At the DFT-PBE level, CdHgS2 in P-4m2 shows a G_H of 16.60 GPa, an isotropic Young's modulus in the Voigt–Reuss–Hill (VRH) scheme of 45.05 GPa, a second-order elastic constant C11 of 80.69 GPa, a second-order elastic constant C12 of 30.71 GPa and a second-order elastic constant C13 of 46.29 GPa. At the PET-OMAD-S (machine-learned potential) level, rock-salt BaSe (1.5 GPa) shows a G_H of 21.35 GPa, an isotropic Young's modulus in the Voigt–Reuss–Hill (VRH) scheme of 55.01 GPa, a second-order elastic constant C11 of 104.7 GPa, a second-order elastic constant C12 of 12.72 GPa, a second-order elastic constant C44 of 12.04 GPa and a polycrystalline Poisson's ratio ν (Hill average) of 0.289. At the DFT-r2SCAN level, Ti2CuSb3 in P-4m2 shows a V/N of 20 Å³ per atom. Measurements on Ti2CuSb3 (P-4m2) find a volume of 22.18 Å³/atom (diffraction). According to DFT-HSE06, CsCl-type TlCl has a theoretical E_g (direct) of 2.73 eV and a theoretical band gap with SOC of 2.22 eV. In the lab, it shows a smallest direct gap of 3.42 eV and a band gap of 3.2 eV (cubic). According to HSE06@PBE, In5Ga3Se5S3 in Pm (+3% (001) biaxial strain) has a theoretical band-gap energy of 0.8 eV. At the DFT-PBEsol level, HfNiGe in F-43m shows a conduction-band effective mass of 0.60 m0. According to DFT-PBE, CsNdO2 in P63/mmc has a mass per unit volume of 6.22 g/cm^3 and an E_compound − E_competing phases of -38 meV/atom. In experiments on CsNdO2 (β-RbScO2 type, P-6m2), the density is 6.28 g/cm³ (powder). According to DFT-r2SCAN, Na2BaMg(PO4)2 in P-3 has a mass per unit volume of 3.90 g/cm^3, an E_compound − E_competing phases of -28 meV/atom and an energy of cohesion of 5.34 eV/atom. According to DFT-r2SCAN, Mg3TiN3F in R3m (temperature: 300) has a lattice contribution to the thermal conductivity at 300 K, maximized over direction (Boltzmann equation, r2SCAN functional) of 10.39 W/m-K, a lattice contribution to the thermal conductivity along the least conducting axis at 300 K, calculated by solving the BTE with the r²SCAN functional of 9.46 W/m-K, a max/min LTC anisotropy at 300 K (DFT-r2SCAN + BTE) of 1.10, a κ_L (avg., isotopically pure, 300 K, r2SCAN-BTE) of 9.94 W/m-K, a mode-averaged phonon linewidth normalized by frequency at 300 K with the r2SCAN meta-GGA of 2.2 % and a relative coherence contribution to the lattice thermal conductivity at 300 K (BTE, r2SCAN) of 6 %. According to rigid-ion Morse (force field), CoNi3O4 in P2/m (+1.5% strain along [100], no Poisson relaxation) has an E_strained − E_unstrained of 2.089 meV/atom and a tension-positive uniaxial stress of 4.753 GPa. According to DFT-HSE06, K3AgF4 in Pm-3m has a theoretical E_g (direct) of 5.52 eV. According to DFT-r2SCAN, AcCdInO4 in P4/nmm has an E_f of -2.1 eV/atom. According to r2SCAN+U, Li5Ni8Al5O18 in C2/m has a mass per unit volume of 4.96 g/cm^3 and an E_compound − E_competing phases of 10 meV/atom. According to r2SCAN+rVV10, BiO(IO3) in Pca21 (remark: without LO-TO splitting) has a highest Γ-point phonon frequency of 779 cm-1. At the DFT-r2SCAN level, GdPtAu in Pnma (transition: Néel) shows a ΔE (magnetically ordered → spin-disordered) of 4 meV per spin, a retention of local moment size upon spin disordering of 100 % and a P(spin-disordered) − P(spin-ordered) of 0.0 GPa. At the HSE06, with the vacuum from r2SCAN+rVV10 level, the (0001) surface of CuThNSe in R-3m shows a surface HSE06-calculated ionization energy (IE) of 5.39 eV and a surface electron affinity (EA) from the HSE06 hybrid functional of 3.59 eV. At the DFT-r2SCAN level, Na2GeTeO6 in R3 shows a mass per unit volume of 4.74 g/cm^3, an E_compound − E_competing phases of -44 meV/atom and an energy of cohesion of 4.22 eV/atom. According to DFT-r2SCAN, ZrNi2P2 in I4/mmm has a mass per unit volume of 6.97 g/cm^3, an E_compound − E_competing phases of 101 meV/atom, an energy of cohesion of 5.26 eV/atom and a density of states at the Fermi level of 0.30 per eV per atom. According to r2SCAN+rVV10, the (211) face of NaCaP in F-43m has a surface energy per unit area of 0.9 J/m2. According to RPBE, Fe2Co in Fmmm has a magnetic moment per atom of 2.3 μB per atom. According to HSE06@PBE, MgZnO2 in P-6m2 (-1% (0001) biaxial strain) has a theoretical smallest valence-to-conduction band gap at the same k-point of 3.874 eV. As measured, MgZnO2 (alloy, P63mc) has a band gap of 4.5 eV (film). At the r2SCAN+rVV10 level, NaNbOBr4 in P1 shows a mass per unit volume of 4.03 g/cm^3, an E_compound − E_competing phases of 26 meV/atom and an energy of cohesion of 3.99 eV/atom. According to DFT-r2SCAN, BaNd2ZnS5 in I4/mcm (remark: 4f moments left out) has a magnetic moment per atom of 0.0 μB per atom. According to r2SCAN+rVV10, BaAg2Se2 in P-3m1 has a static k value of 14.